Values from experiment

composition	unit-cell volume (experimental) [Å³]
Y2Si2O7 (C2/m, Z = 2, 100 K, diffraction)	284
MoSe2 (P63/mmc, 6 atoms per cell, powder XRD)	121
LuSe2 (Cu2Sb type, P4/nmm, Z = 2)	126
MgSiO3 (R-3, hexagonal axes, Z = 6, diffraction)	263
C12H12Br4CuN2 (P-1, 31 atoms per cell, 120 K, diffraction)	391
EuLi2In2Ge2 (R-3m, hexagonal axes, 21 atoms per cell, single crystal, 200 K, single-crystal X-ray diffraction)	439
GaN (zincblende, F-43m, Z = 4)	91
W (bcc, Im-3m, 2 atoms per cell, 298 K)	32